According to HSE06, chalcostibite CuSbS<sub>2</sub> (r2SCAN+rVV10 optimized structure) has a calculated least direct gap of 1.68 eV. Experimentally, it has a smallest direct gap of 1.45 eV (powder, diffuse reflectance). At the HSE06 level, CuFeI<sub>2</sub>Cl<sub>2</sub> [P1, #1] shows a calculated least direct gap of 1.93 eV and a calculated band gap with spin-orbit coupling of 1.78 eV. At the r2SCAN level, AuCr2HS4 [P-6m2] shows a calculated least direct gap of 2.00 eV and a calculated band gap with spin-orbit coupling of 1.41 eV. At the HSE06 level, NaGaGeSi2As2 [R3m, #160] shows a calculated least direct gap of 0.38 eV. At the HSE06 level, C16H23N3O6 [P1] shows a calculated least direct gap of 3.61 eV and a calculated band gap with spin-orbit coupling of 3.61 eV. According to HSE06, cubic Li<sub>2</sub>S has a calculated least direct gap of 5.35 eV. According to r2SCAN0, Sr<sub>4</sub>CaO<sub>5</sub> [C2/m, #12] has a calculated least direct gap of 6.05 eV, a density of 4.80 g/cm³ and an energy above competing phases of 19 meV/atom. At the HSE06 level, ZnSiN<sub>2</sub> [Pmc2<sub>1</sub>, #26] shows a calculated least direct gap of 4.19 eV, a density of 4.93 g/cm³ and an energy above competing phases of 77 meV/atom. According to HSE06, Cs2TlI3 [Immm] has a calculated least direct gap of 4.13 eV, a calculated band gap with spin-orbit coupling of 3.61 eV and a calculated least direct gap with spin-orbit coupling of 3.67 eV. According to HSE06, Y<sub>3</sub>ScTe<sub>6</sub> [R-3, #148] has a calculated least direct gap of 2.11 eV, a calculated band gap with spin-orbit coupling of 1.82 eV and a calculated least direct gap with spin-orbit coupling of 1.84 eV. According to HSE06, NbSbO<sub>5</sub> [Cc, #9] has a calculated least direct gap of 4.15 eV, a density of 5.95 g/cm³ and an energy above competing phases of 10 meV/atom. According to HSE06, C16H10N4O5 [C2/c] has a calculated least direct gap of 3.55 eV and a calculated band gap with spin-orbit coupling of 3.41 eV. At the HSE06 level, Ag<sub>2</sub>Bi<sub>2</sub>NpS<sub>6</sub> [C2/m, #12] shows a calculated least direct gap of 1.55 eV. At the HSE06 level, BeAl<sub>2</sub>Se<sub>4</sub> [Fd-3m, #227] shows a calculated least direct gap of 2.30 eV. At the HSE06 level, La<sub>3</sub>InSiTe<sub>7</sub> [P6<sub>3</sub>, #173] shows a calculated least direct gap of 0.85 eV and a calculated band gap with spin-orbit coupling of 0.64 eV. At the r2SCAN+U level, BaMnFeF<sub>7</sub> [Cc, #9] shows a calculated least direct gap of 1.96 eV.